Calculated properties

crystal & space group & case & experiment & theory & result \\
\hline
monoclinic Zr$_2$Te & C2/m & - & - & r2SCAN & ρλ along the worst axis 36.1 ×10⁻¹⁶ Ω m² \\
orthorhombic BaAu$_2$SiSe$_4$ & I222 & at 300 K & - & r²SCAN+rVV10 & median phonon MFP for thermal transport 10 nm; v$_{median}$ of heat-carrying phonons 1.1 km s⁻¹; thermal-conductivity-weighted median phonon lifetime 9.2 ps \\
cubic SrS (100) covered by cubic RhSi (100) & - & - & - & r²SCAN+rVV10 & minimum distance across the interface d$_{min}$ 2.41 Å; interface dipole Δ 1.65 eV \\
orthorhombic Rb$_3$Pb$_2$Br$_3$Cl$_4$ & Imm2 & - & - & r²SCAN+rVV10 & EFG V$_{zz}$ (Pb) -5.08 ×10²¹ V/m²; quadrupole asymmetry parameter for lead 0.69 \\
ZnO (zinc(II) oxide) & - & F$_{\mathrm{O}}$–N$_{\mathrm{O}}$ pair & - & r2SCAN & lowest obtained energy ΔE$_{min}$ at 4.56 Å defect spacing and charge 0, measured from the closest-pair configuration 0.17 eV \\
beta-copper gallium oxide & - & - & band gap 1.47 eV (powder, diffuse reflectance absorption edge) & r²SCAN+rVV10 & calculated bandgap energy 0.25 eV \\
orthorhombic CaPtGeSi & Cmcm & - & - & r2SCAN & L* value 68; CIELAB a* 4; b* coordinate in CIELAB colour space -4; colour coordinate C* (CIELAB) 6 \\
rhombohedral BaPdCuAl & R3m & - & - & r2SCAN & unscreened Drude plasma energy 5.16 eV; smallest principal Drude plasma energy ħω_p 2.30 eV; lowest plasmon energy 8.78 eV; LSPR quality factor −ε′/ε″ (λ = 633 nm) 0.74; α$_s$ (opaque sample) 37 %; daylight transmittance of a 10 nm film 49 % \\